DFT results

DFT-r2SCAN predicts that intermetallic ScIn (No. 123) has a modulus of rigidity (G) of 40 GPa and a Young modulus of 100 GPa.

r2SCAN+rVV10 gives Sr4S3 (R-3m) an E_above_hull of 44 meV/atom, a crystal binding energy relative to isolated atoms of 4.52 eV/atom and a calculated density of 3.39 g/cm3.

r2SCAN+rVV10 predicts that a MgPSe3(0001)/Nb2O5(100) junction has a separation work of 0.28 J m⁻², a d_min (film–substrate) of 3.01 Å and an interface dipole barrier of -0.13 eV.

DFT-r2SCAN predicts that Ta3CoB7 (Cmcm) has a lightness (L*) of 82, a CIELAB red-green coordinate a* of -2, a b* (CIELAB color) of 4 and a chroma C* of 5.

isotropic Eliashberg theory in r2SCAN predicts that the yttrium zirconium nitride YZr2N3 (No. 139) has a r2SCAN-based isotropic Migdal–Eliashberg critical temperature corrected for spin-orbit interaction where applicable of 8.2 K.

DFT-HSE06 predicts that CaAuLi (Imm2) (at 6 GPa) has a lowest zone-center optical phonon frequency (negative if imaginary) of 59.65 cm^-1.

DFT-r2SCAN predicts that the BeGe20Si10N40 (100) surface (No. 6) (remark: perhaps lowered by a distortion) has a surface energy σ of 1.95 J m⁻².

r2SCAN with HSE06 band edges gives a N substitutional on O in NASICON-type SrZr4(PO4)6 (site 18f at 0.0 0.18 0.09) a 0–0 transition energy for electron capture starting from charge state 0 of 3.71 eV, a reorganization energy for electron capture by the q = 0 defect of 1.59 eV, a mean phonon energy of the q → q − 1 electron-capture transition with q = 0 of 80 meV, a lower bound on the Huang–Rhys factor S for electron capture in charge state 0 of 20.0 and a PL band maximum ħω_max for radiative capture of a CBM electron in charge state 0 of 2.12 eV.

MACE-MPA-0 (machine-learned potential) predicts that PbSiN2 (No. 122) (remark: doubtful: it relaxed to a cell whose proportions differ from the given one's by over 8%) has a formation energy of -0.39 eV/atom.

DFT-r2SCAN gives the zinc beryllium selenide Zn3BeSe4 (No. 121) (at 600 K) a heat-carrier mean free path (median) of 73 nm, a median speed of heat-carrying phonons of 2.3 km s⁻¹ and a median phonon lifetime (heat-carrying modes) of 25 ps.

DFT-r2SCAN predicts that Y5Ge2Bi (No. 140) has a main component V_zz of the EFG tensor at Ge of -2.85 ×10²¹ V/m², a germanium electric field gradient (EFG) asymmetry parameter of 0.57, a modulus of the germanium nuclear quadrupole coupling e²Qq/h of 13.5 MHz, a frequency of the uppermost Ge NQR line of 2.19 MHz, a main component V_zz of the EFG tensor at Bi of 2.20 ×10²¹ V/m² and a bismuth electric field gradient (EFG) asymmetry parameter of 0.00.

DFT-HSE06 gives Si substituting for N (site 1 of 3) in Ga3AlN3P (Pm) (1 in 12) a computed largest energy gap near the Fermi level of 0.418 eV, a computed energy gap between occupied and unoccupied states of 0.418 eV, a net spin magnetization integrated over the cell of 1 Bohr magnetons and a maximum atom-resolved spin moment of 0.222 Bohr magnetons.

PBEsol+SOC predicts that intermetallic FeRh2In (No. 225) has a DOS within ~0.2 eV of E_F of 1.070 states/eV per atom, a maximum atom-resolved spin moment of 3.217 Bohr magnetons and a maximum absolute m_orb over all atomic sites of 0.095 Bohr magnetons.

DFT-HSE06 gives the hafnium tin oxide Hf10SnO21 (No. 2) a computed smallest direct gap of 3.39 eV.

PET-OMat-S+D3(BJ) (machine-learned potential) gives Ca2LaInS4 (Imma) (Imma order with 62% unlike pairs) a bulk modulus of 51 GPa.

r2SCAN+U gives the potassium chromium tin oxide KCrSnO4 (No. 6) an E_above_hull of 19 meV/atom, a calculated density of 4.40 g/cm3 and a ΔE_f with SOC of -2.089 eV/atom.

r2SCAN+DMFT at 600 K with a fixed double counting, paramagnetic predicts that intermetallic CrCoAl2 (No. 123) (double counting: fixed, bands: r2scan, kelvin: 600) has a paramagnetic DMFT band gap of 0.0 eV, a maximum persistent local magnetic moment along one axis in the paramagnetic state (DMFT) of 2.32 Bohr magnetons and a max. local √⟨m_z²⟩ (DMFT) of 2.90 Bohr magnetons.

DFT-HSE06 predicts that the bismuth cobalt iron oxide Bi4CoFe3O12 (No. 1) has a computed fundamental gap including spin–orbit effects of 2.60 eV.

DFT-r2SCAN gives the cesium sodium mercury fluoride Cs3NaHg2F8 (No. 164) an energy separation between the two highest valence bands of 0.00 eV.

r2SCAN+rVV10 predicts that C7H13N3O3 (P21) has a volume of 8.3 A^3/atom.

DFT-r2SCAN gives intermetallic BaRh2Al9 (No. 191) a C_abs/V of a small sphere in water (400–700 nm) of 9.9 μm²/μm³ and a C_abs/V of a small sphere in water (700–1350 nm) of 2.8 μm²/μm³.

r2SCAN+rVV10 predicts that the CoSi2(110)/1L MoS2 junction has a work per unit area to rigidly separate the interface of 0.569 J m⁻², a sheet-to-surface distance of 2.51 Å, a work function Φ of the contact of 5.01 eV and a vacuum level shift on adding the 2D layer of -0.231 eV.

DFT-r2SCAN gives the silver zinc fluoride AgZnF3 (No. 63) an E_above_hull of 55 meV/atom, a crystal binding energy relative to isolated atoms of 3.37 eV/atom and a calculated density of 5.78 g/cm3.

r2SCAN+rVV10 predicts that CuAu(101) on Si3N4(0001) (β-silicon nitride structure) (remark: this method failed its lab check) has an ideal work of separation (W_sep) of 1.15 J m⁻², a W_adh (upper limit 2 × metal surface energy) of 1.15 J m⁻² and a contact angle (CA) of 101 deg.

DFT-r2SCAN gives Pt2Mo-type MoNi2 (Immm) a calculated density of 9.83 g/cm3, a decomposition energy ΔE_d (compound minus competing phases) of 7 meV/atom, a crystal binding energy relative to isolated atoms of 5.00 eV/atom and an electronic density of states at the Fermi level N(E_F) of 0.69 per eV per atom.

r2SCAN+rVV10 predicts that the barium calcium lead chloride BaCa2PbCl8 (No. 10) has a hole eff. mass (11° from [10−1]) of 0.78 m_0, a hole eff. mass (11° from [101]) of 3.1 m_0 and a hole effective mass along b of 3.3 m_0.

DFT-r2SCAN predicts that Na16Ba6N (Im-3m) has a ⟨q_Bader⟩(Na) of 0.12 e, a ⟨q_Bader⟩(Ba) of 0.56 e and a ⟨q_Bader⟩(N) of -1.91 e.

DFT-r2SCAN predicts that Zn2PtO4 (P4322) has a Zn 3d orbital occupancy per atom of 9.9, an occupied Zn 3d band center relative to the valence band maximum of -4.72 eV, a Pt 5d orbital occupancy per atom of 7.6, an occupied Pt 5d band center relative to the valence band maximum of -3.55 eV, an O 2p orbital occupancy per atom of 5.1 and an occupied O 2p band center relative to the valence band maximum of -3.69 eV.

DFT-HSE06 gives intermetallic EuPt4Ag (No. 216) (remark: not the ground state) a computed band gap of 0.00 eV.

DFT-r2SCAN gives intermetallic SrScAl4 (No. 216) a modulus of rigidity (G) of 45.2 GPa, a Young modulus of 111 GPa, a Poisson's coefficient ν of 0.23, a calculated density of 3.23 g/cm3, a hydrostatic bulk modulus of 69.2 GPa and an A^U of 0.01.

WC gives L12 MnPt3 (No. 221) (+1.6% biaxial strain in the (110) plane, other dimensions held) a DOS within ~0.2 eV of E_F of 0.838 states/eV per atom, a mean Fermi speed of 4.001 10⁵ m/s, a spin polarization near the Fermi level of 21.74 % and a maximum atom-resolved spin moment of 3.841 Bohr magnetons. Measurements on unstrained MnPt3 (Pm-3m) find an ordered moment of 3.6 μB (for Mn, 77 K, neutron diffraction with magnetization).

DFT-r2SCAN gives the barium calcium tantalum oxide Ba2CaTaO6 (No. 12) an O spin moment magnitude (with SOC) of 0.17 Bohr magnetons and a total spin magnetic moment with spin-orbit coupling of 1.00 μB per formula unit.